DFT results

[r2SCAN meta-GGA] triclinic Ti2Ta4Nb intermetallic (P-1, triclinic): imaginary part of the dielectric constant due to interband transitions at 3 eV = 15, imaginary part of the dielectric constant due to interband transitions at 5 eV = 16
[r²SCAN+rVV10] monoclinic KSbP2Se6 (P2_1, monoclinic): magnitude of e²qQ/h at the Sb site = 167 MHz, highest Sb NQR frequency = 49.8 MHz
[HSEsol] orthorhombic AlRuGa intermetallic (Cmcm, orthorhombic): lowest ω_opt(Γ) (< 0 if imaginary) = 143.2 1/cm
[r2SCAN meta-GGA] orthorhombic iron aluminum boride Fe6AlB2 (Immm, orthorhombic): ρλ product along the least favorable axis = 19.1 ×10⁻¹⁶ Ω m², spin polarization P of the electric current = 48 %
[DFT (PBEsol)] monoclinic lutetium zirconium oxide Lu2Zr2O7 (C2/m, monoclinic): CBM effective mass = 0.49 m_e
[HSE06 hybrid DFT] BaThBr6 (Pmma), interstitial Br: (+1/−1) charge transition level above the VBM = 1.30 eV, (+1/−1) charge transition level below the CBM = 2.70 eV
[r2SCAN meta-GGA] orthorhombic ScNi2In intermetallic (Pmma, orthorhombic): mean Sc Bader volume = 11.8 Å3, mean Ni Bader volume = 13.9 Å3, mean In Bader volume = 24.9 Å3
[r2SCAN meta-GGA] (010)-oriented monoclinic BaBi2B4O10 surface (P2_1/c, monoclinic), terminated by O (out of BaBO2) over half a layer of O, O, BaBO (out of BaBO2) and B: O surface-atom displacement along the outward normal, referenced to the slab center = 0.00 Å
[HSE06 hybrid DFT] BaIr2P2 (P3221): calculated lowest direct bandgap = 0.52 eV, calculated Eg^SOC = 0.37 eV
[r2SCAN meta-GGA] rhombohedral hafnium indium nitride Hf2InN (R-3m, rhombohedral), As at the N position (AsN), 1 in 7 (remark: doubtful): substitution energy = 3.51 eV
[r2SCAN meta-GGA] AlGaAs2(110)/Cr3Ga interface: interfacial energy σ = 1.63 J m⁻²
[r²SCAN+U] Ce2Hf2O7 (Fd-3m): energy above the convex hull = 0.0 meV atom⁻¹, mass density = 8.09 g/cm³
[r²SCAN with HSE06's shift] a-HfO2-Al2O3-Y2O3-La2O3 (20.4 mol% Al2O3, 19 mol% Y2O3 and 6.6 mol% La2O3, balance HfO2) (remark: a learned potential made the glass): calculated Tauc gap energy ET = 5.633 eV, refractive index (633 nm) = 1.958
[r2SCAN meta-GGA] tetragonal Ba5AgAu2 intermetallic (I4/mcm, tetragonal) (remark: metallic, and in good metals electrons carry most of the heat): Pugh's ratio B/G = 3.45, longitudinal speed of sound = 2.13 km s⁻¹, vt = 0.97 km s⁻¹, mean sound speed = 1.10 km s⁻¹, θ_Debye = 96 K, κL,min = 0.19 W m-1 K-1
[r²SCAN+rVV10] C12H9Cl4NO (P-1): electron effective mass along a direction 10° from [101] = 30 m_e, electron effective mass along a direction 4° from [1−1−1] = 42 m_e
[r2SCAN meta-GGA] tetragonal calcium nickel gallium phosphide Ca2Ni4GaP3 (P-4m2, tetragonal): elastic tensor component C11 = 200 GPa, elastic tensor component C12 = 63.4 GPa, elastic tensor component C13 = 103 GPa, elastic tensor component C33 = 190 GPa, elastic tensor component C44 = 73.6 GPa, elastic tensor component C66 = 50.3 GPa
[r2SCAN meta-GGA] tetragonal Rb2K2Mg4Bi3Sb (I4mm, tetragonal): CBM effective mass = 0.11 m_e
[DFT (PBEsol)] (100)-oriented orthorhombic titanium vanadium oxide TiVO4 surface (Pmma, orthorhombic), 3.8 Å film: density of states within about 0.2 eV of the Fermi energy = 0.252 states/eV per atom, spin polarization P close to the Fermi level = 58.25 %
[r2SCAN meta-GGA] vaterite calcium carbonate (C2/c, monoclinic): shear modulus μ = 25.5 GPa, modulus of elasticity = 68.4 GPa, ν = 0.34, mass density = 2.66 g/cm³, hydrostatic bulk modulus = 66.7 GPa, universal anisotropy index A^U = 0.61; vs measured: CaCO3 (R-3c): shear modulus 32.8 GPa (Brillouin spectroscopy), bulk modulus 73.3 GPa (295 K, Voigt-Reuss-Hill average of measured elastic constants); CaCO3 (calcite, R-3c): Young's modulus 84.3 GPa, Poisson's ratio 0.32; CaCO3 (hexagonal): density 2.71 g/cm³ (single crystal)
[r2SCAN meta-GGA] hexagonal Ta2V3Ir intermetallic (P6_3/mmc, hexagonal): Fermi-level DOS including spin-orbit effects = 0.83 per eV per atom, cohesive energy Ec including the spin-orbit interaction = 6.33 eV/atom
[r2SCAN meta-GGA] tetragonal CaY4Mg5 intermetallic (P4/mmm, tetragonal): elastic tensor component C11 = 54.9 GPa, elastic tensor component C12 = 33.3 GPa, elastic tensor component C13 = 32.2 GPa, elastic tensor component C33 = 53.6 GPa, elastic tensor component C44 = 40.1 GPa, elastic tensor component C66 = 41.8 GPa
[r2SCAN meta-GGA] perovskite NdRhO3: electron effective mass along [100] = 1.6 m_e, conduction-band effective mass along c = 1.6 m_e
[r²SCAN+rVV10] orthorhombic rubidium sodium tin bromide RbNa2Sn2Br7 (Imm2, orthorhombic): average volume per atom = 32.8 Å³/atom
[MACE-MPA-0 (machine-learned potential)] trigonal Hf3NbAl2 intermetallic (P-3m1, trigonal): ΔEf = -0.28 eV/atom
[r2SCAN meta-GGA] orthorhombic La3Pd2Au9 intermetallic (Immm, orthorhombic): ρλ product along the least favorable axis = 37.4 ×10⁻¹⁶ Ω m²
[r2SCAN meta-GGA] orthorhombic RhGa2 intermetallic (Pnma, orthorhombic): mean Rh Bader volume = 18.0 Å3, mean Ga Bader volume = 13.4 Å3
[DFT-LDA] monoclinic strontium hafnium lead oxide Sr4HfPbO8 (P2/m, monoclinic), +4.5% shear strain between [001] and [010]: calculated band gap Eg = 1.88 eV
[r2SCAN meta-GGA] tetragonal scandium hafnium nitride Sc2HfN3 (I4/mmm, tetragonal): mass density = 7.54 g/cm³, E_hull (compound itself excluded from the hull) = 7 meV atom⁻¹, cohesive energy = 6.95 eV/atom, electronic DOS g(EF) = 0.17 per eV per atom
[r²SCAN+U] orthorhombic BaMn3(PO4)3 (Imma, orthorhombic): electron density-of-states effective mass = 1.6 m_e, CB effective density of states at room temperature = 5.3e+19 cm⁻³, energy of the next same-spin conduction band above the lowest conduction band = 0.66 eV, spin splitting between the conduction band edges = 2.95 eV, effective mass of a hole (m*h) = 4.6 m_e, valence-band density-of-states effective mass = 2.5 m_e
[r2SCAN meta-GGA] Ti3Nb3Ir2 (R32): Bader partial charge averaged over Ti sites = 1.18 e, Bader partial charge averaged over Nb sites = 0.50 e, Bader partial charge averaged over Ir sites = -2.52 e
[r2SCAN meta-GGA] LaPd2Ga3 (P6/mmm): ρλ product along the least favorable axis = 17.4 ×10⁻¹⁶ Ω m²
[DFT (PBEsol)] CaNiN (P4/mmm), +1.6% uniaxial strain along [001]: density of states within about 0.2 eV of the Fermi energy = 0.530 states/eV per atom, average Fermi velocity = 4.309 10⁵ m/s, energy relative to the unstrained structure = 5.650 meV atom⁻¹, uniaxial stress (tension positive) = 7.605 GPa